Simulation summary

Crystal  Symmetry  experiment  Method  Remark  Result
barium iron oxide Ba₄Fe₅O₁₁  P1  -  r2SCAN+U  -  largest atomic magnetic moment 3.68 μB; magnetic polarization J 0.00 T; energy of the lowest non-ferromagnetic order relative to the ferromagnetic state -174 meV per magnetic atom
rhodium ruthenium fluoride RhRuF₆  R3̄  -  r2SCAN+rVV10  -  largest atomic magnetic moment 0.65 μB; magnetic polarization J 0.00 T; energy of the lowest non-ferromagnetic order relative to the ferromagnetic state -0.4 meV per magnetic atom
terbium chromium oxide TbCrO₄  P2₁/c  TbCrO4 (I41/a): ordered moment = 8.97 μB (for Tb, 2 K, neutron powder diffraction)  r2SCAN+U  4f moments left out; the magnetic order is undecided  largest atomic magnetic moment 0.83 μB; magnetic polarization J 0.16 T; energy of the lowest non-ferromagnetic order relative to the ferromagnetic state 0.0 meV per magnetic atom
GdNi₂B₂C  I4/mmm  saturation moment per atom = 1.2 μB (single crystal, in a saturating field, 1.5 K, extraction magnetometry)  r2SCAN meta-GGA  the magnetic order is undecided  largest atomic magnetic moment 6.93 μB; magnetic polarization J 1.30 T; magnitude of the spin polarisation of the Fermi-level density of states 6 %; energy of the lowest non-ferromagnetic order relative to the ferromagnetic state 0.0 meV per magnetic atom
lithium titanium oxide LiTi₃O₄  Pm3̄m  -  r2SCAN meta-GGA  -  largest atomic magnetic moment 0.72 μB; magnetic polarization J 0.09 T; magnitude of the spin polarisation of the Fermi-level density of states 13 %; energy of the lowest non-ferromagnetic order relative to the ferromagnetic state -36 meV per magnetic atom
K₂MoBr₂Cl₄  I4/m  -  r2SCAN+U+rVV10  -  largest atomic magnetic moment 1.44 μB; magnetic polarization J 0.00 T; energy of the lowest non-ferromagnetic order relative to the ferromagnetic state -3 meV per magnetic atom
LuFe4Hf3O12  Cmcm  -  r2SCAN+U  -  largest atomic magnetic moment 3.93 μB; magnetic polarization J 0.00 T; energy of the lowest non-ferromagnetic order relative to the ferromagnetic state -27 meV per magnetic atom
manganese tantalum oxide Mn₃Ta₆O₁₁  P3̄m1  -  r2SCAN meta-GGA  -  largest atomic magnetic moment 4.14 μB; magnetic polarization J 0.00 T; energy of the lowest non-ferromagnetic order relative to the ferromagnetic state -47 meV per magnetic atom
LiFePdF6  P-31c  -  r2SCAN meta-GGA  -  largest atomic magnetic moment 3.97 μB; magnetic polarization J 0.34 T
MnSe  P-3m1  -  r2SCAN+rVV10  -  largest atomic magnetic moment 4.19 μB; magnetic polarization J 0.00 T; energy of the lowest non-ferromagnetic order relative to the ferromagnetic state -139 meV per magnetic atom
magnesium nickel technetium oxide MgNiTc₂O₆  R3  -  r2SCAN+U  -  largest atomic magnetic moment 1.67 μB; energy of the lowest non-ferromagnetic order relative to the ferromagnetic state -166 meV per magnetic atom
copper zinc oxide Cu₂ZnO₃  F222  -  r2SCAN+rVV10  -  largest atomic magnetic moment 0.61 μB; magnetic polarization J 0.00 T; energy of the lowest non-ferromagnetic order relative to the ferromagnetic state -26 meV per magnetic atom